Simulation summary

When Cs<sub>3</sub>HgMn<sub>2</sub>Cl<sub>9</sub> in R-3m, #166 is calculated with r2SCAN+U+rVV10, the formation energy is -1.8 eV per atom.
As measured, CdTiO3 (R-3) has a formation enthalpy of -1231 kJ/mol (298 K, Barin's thermochemical tables). We ran GGA-PBEsol on ilmenite CdTiO3 in R-3 and found that its formation energy is -2.4 eV per atom.
When HgSiSe<sub>3</sub> in C222<sub>1</sub>, #20 is calculated with r2SCAN+rVV10, the formation energy is -0.4 eV per atom.
When Ti<sub>2</sub>Ni<sub>3</sub>Pd<sub>3</sub> in P6<sub>3</sub>/mmc, #194 is calculated with r²SCAN, the formation energy is -0.5 eV per atom.
We ran r2SCAN+U on Ca<sub>2</sub>NiO<sub>2</sub>(PO<sub>4</sub>) in Cmc2<sub>1</sub>, #36 and found that its formation energy is -2.6 eV per atom.
When LuAuGe in P6<sub>3</sub>mc, #186 is calculated with SevenNet-0 (machine-learned potential), the formation energy is -0.8 eV per atom.
We ran PET-MAD-S 1.6 (machine-learned potential) on LaPd2GaSb in Pma2 (2 + 2 superlattice) and found that its formation energy is -0.9 eV per atom.
We ran PW91 on ZrSiC<sub>2</sub> in P3m1, #156 (remark: doubtful: it includes the strain energy of another functional's geometry) and found that its formation energy is -0.1 eV per atom.